At the r2SCAN meta-GGA level, Cu5Si (Cmmm) shows a ΔEf of 0.0 eV per atom. According to r2SCAN+U, GdCrRuO6 (Cc) has a mean atoms-in-molecules (AIM) basin volume for Gd of 14.9 Å^3, a mean atoms-in-molecules (AIM) basin volume for Cr of 6.7 Å^3, a mean atoms-in-molecules (AIM) basin volume for Ru of 9.8 Å^3 and a mean atoms-in-molecules (AIM) basin volume for O of 13.0 Å^3. At the HSE06 + spin-orbit coupling level, valence-band holes in CsClO3 (R3m) shows a Seebeck coefficient α for a doping density of 1e+18/cm³ at 300 K of 665 μV K⁻¹, a Seebeck coefficient α for a doping density of 1e+19/cm³ at 300 K of 467 μV K⁻¹, a Seebeck coefficient α for a doping density of 1e+20/cm³ at 300 K of 273 μV K⁻¹ and a Seebeck coefficient α for a doping density of 1e+21/cm³ at 300 K of 107 μV K⁻¹. At the r2SCAN meta-GGA level, TaV2Ru (F-43m) shows a volume per atom of 14 Å³ per atom. At the r2SCAN meta-GGA level, GeSi2S6 (C2/c) shows a Fröhlich α (electrons) of 0.944, a polaron binding energy for electrons of 43 meV, an e⁻ polaron eff. mass of 0.75 m_0, a hole–LO-phonon Fröhlich coupling αh of 1.28, a binding energy of the hole polaron of 58 meV and a m* (hole polaron) of 1.5 m_0. At the r2SCAN+rVV10 level, BiAs2S4 (P1) shows an occupation n_6s per Bi atom of 1.9, a bismuth 6s band centre (filled states only, valence band top at zero) of -10.39 eV, an occupation n_6p per Bi atom of 2.2, an occupation n_4s per As atom of 1.8, an arsenic 4s band centre (filled states only, valence band top at zero) of -10.20 eV and an occupation n_4p per As atom of 2.8. According to r2SCAN meta-GGA, Ti3Rh5(201) surface (Pbam) (terminated by TiRh over Rh) has an outward shift δz of outer Ti atoms with respect to mid-slab of -0.11 Å and an outward shift δz of outer Rh atoms with respect to mid-slab of -0.11 Å. According to r2SCAN meta-GGA, C40 TiSi2 (P6222) (at 600 K) (remark: metallic, and in good metals electrons carry most of the heat; by r2SCAN, their part is 54 W/(m K) at 300 K; the lattice part leaves out scattering by electrons, so may be too high) has a κph of 9.8 W/m·K, a κL (isotopically pure) of 10 W/m·K, a lattice thermal conductivity at a grain size of 100 nm of 7.5 W/m·K, a thermal diffusivity due to phonons of 3.4 mm²/s, a CV of 2.85 MJ/(m³ K) and a heat-capacity-weighted anharmonic linewidth (% of frequency) of 0.86. According to HSE06 + spin-orbit coupling, holes in Y2ScIn3Te6 (C2/m) has a Seebeck coefficient α for a doping density of 1e+18/cm³ at 300 K of 9 μV K⁻¹, a Seebeck coefficient α for a doping density of 1e+19/cm³ at 300 K of 63 μV K⁻¹ and a Seebeck coefficient α for a doping density of 1e+20/cm³ at 300 K of 24 μV K⁻¹. According to r2SCAN meta-GGA, RbBiOTe (R3m) (remark: doubtful: differences from other cells or methods may come from unequal k-meshes, smearings or other settings) has an orientationally averaged electronic relative permittivity εr,∞ of 8.753. According to r2SCAN+U, Cs3U2SCl10 (I4/mmm) has an effective DOS Nv (T = 300 K) of 7e+20 per cm³, a spacing between the uppermost valence band and the next one of like spin of 1.11 eV and an energy distance to the opposite-spin VBM of 1.24 eV. According to r2SCAN meta-GGA, BeCdGe2As4 (I-42m) has a ΔEf of -0.2 eV per atom. At the r2SCAN+U level, FeV2O4(101) surface (I41/a) (terminated by a half-occupied layer of V over Fe) shows a bulk CBM minus lowest unoccupied surface-state energy of 0.59 eV and a direction-averaged surface stress (tensile positive) of -0.2 N/m. At the r2SCAN+rVV10 level, Ba3Sn2S7 (P21/c) shows a magnetic moment per atom of 0.0 μB per atom. At the r2SCAN+SOC level, Pt3Al (I4/mcm) shows a ΔEf of -0.7 eV per atom. When Pt3Al (P4/mbm) is measured, the formation enthalpy is -280 kJ/mol (quoted from the de Boer 1988 and Pretorius 1991 compilations). At the MS-PBEl level, Cd4Au4In3Sn (P-43m) shows a ΔEf of -0.3 eV per atom. At the r2SCAN+U level, Rb2UCl6 (C2/m) shows an occupation n_4p per Rb atom of 6.0, a rubidium 4p band centre (filled states only, valence band top at zero) of -10.08 eV, an occupation n_6d per U atom of 2.2, an occupation n_5f per U atom of 2.8, a uranium 5f band centre (filled states only, valence band top at zero) of -0.84 eV and an occupation n_3p per Cl atom of 5.4. According to r2SCAN meta-GGA, Ti3TaMo (C2/m) has an avg. Bader charge (Ti) of 0.66 e, an avg. Bader charge (Ta) of -0.53 e and an avg. Bader charge (Mo) of -1.46 e. According to HSE06 hybrid DFT, YBi2ScO6 (R3) has a theoretical band-gap energy of 4.2 eV. At the r2SCAN meta-GGA level, full-Heusler Fe2TiSn(111) surface (terminated by Ti over Fe) shows a vacuum work function of 3.5 eV. According to r2SCAN+U+rVV10, LiMnInCl4 (P21/m) has a Vzz at the Li nucleus of -0.068 ×10²¹ V/m², an asymmetry parameter of the electric field gradient at Li of 0.30, a magnitude of the Li quadrupole coupling constant of 0.065 MHz, a highest nuclear quadrupole resonance frequency of lithium of 0.033 MHz, a Vzz at the Mn nucleus of -2.92 ×10²¹ V/m² and an asymmetry parameter of the electric field gradient at Mn of 0.91. At the DD-RSH-CAM level, an interstitial H atom (H_{i}) in inverse spinel MgGa2O4 (P4122) shows a (+/−) level relative to the valence band maximum of 5.60 eV and a (+/−) level's depth below the conduction band minimum of 0.77 eV. According to r2SCAN+rVV10, Sr2InSbS5 (Cmc21) (remark: has imaginary modes) has a phonon ω_min (imaginary modes negative) of -70 cm-1, a phonon cutoff frequency of 363 cm-1 and a highest zone-center longitudinal optical phonon frequency of 362 cm-1. At the r2SCAN+U level, K3Ce2EuO6 (C2/m) shows a μ0M of 0.44 T and a spin polarization ratio at the Fermi level of 100 %. According to r2SCAN with HSE06 band edges, Eu replacing Zn (EuZn) in ordered ZnGe0.5Si0.5N2 (P21) (Wyckoff position 2a at (0.08, 0, 0.37), chemical potentials set by the host's decomposition phases) has a defect formation energy at the valence band maximum (q = +2) of 1.07 eV, a defect formation energy at the valence band maximum (q = +1) of 0.66 eV, a defect formation energy at the valence band maximum (q = 0) of 3.04 eV and a defect formation energy at the valence band maximum (q = -1) of 8.16 eV. According to r2SCAN + spin-orbit coupling, Ba2SrY2Cu2PtO10 (C2/m) has an orbital moment μL of Cu for b-axis magnetisation of 0.022 μ_B. According to r2SCAN meta-GGA, YIn2Ga (P4/mmm) has an elastic shear modulus of 30.7 GPa, an E-modulus of 79.6 GPa, a Poisson ratio (ν) of 0.29, a calculated density of 7.06 g/cm³, a bulk modulus (K) of 64.2 GPa and an A^U of 0.06. At the r2SCAN meta-GGA level, Hf5In2C3 (R-3m) shows an avg. Bader charge (Hf) of 1.72 e, an avg. Bader charge (In) of -0.94 e and an avg. Bader charge (C) of -2.24 e. According to r2SCAN+rVV10 with HSE06 band edges, Fddd TiGe2(001) on P3221 SiO2(01-11) (remark: this method failed a lab check: a barrier's change between two metals on one substrate) has an n-type Schottky barrier height of 3.56 eV and a p-type Schottky barrier height of 4.31 eV. According to HSE06 hybrid DFT, Ba3SrRu2O9(010) surface (C2/c) (terminated by 2 Ba (out of Ba2Ru2) over 2 O, 2 O, 2 Ru (out of Ba2Ru2) and 4 O, from the bulk band edges) has a surface ionization energy of 4.3 eV. According to r2SCAN+rVV10 shifted to the HSE06 gap, YPoBr (Pmmn) has a static index of refraction (electronic only) of 2.53, an electronic part of the relative permittivity (εel) of 6.38, a refractive index at 589 nm of 2.90, an optical birefringence (λ → ∞) of 0.406, a birefringence Δn at 589 nm of 0.749 and a photon energy at which the direct absorption coefficient reaches 1 μm⁻¹ of 2.37 eV. At the GGA-PBEsol level, TiAg2Au (Fmmm) (remark: doubtful: it relaxed to a cell whose proportions differ from the given one's by over 8%) shows an electronic density of states near the Fermi level (within about 0.4 eV) of 0.911 states/eV per atom, a spin polarization around the Fermi energy of 9.39 %, a maximum phonon frequency at Γ (simulation cell) of 221.4 cm-1, a largest local magnetic moment (spin contribution) of 0.286 μ_B and a mixing energy relative to TiAu3 and TiAg3 in the I4/mmm structure of -18.42 meV per atom.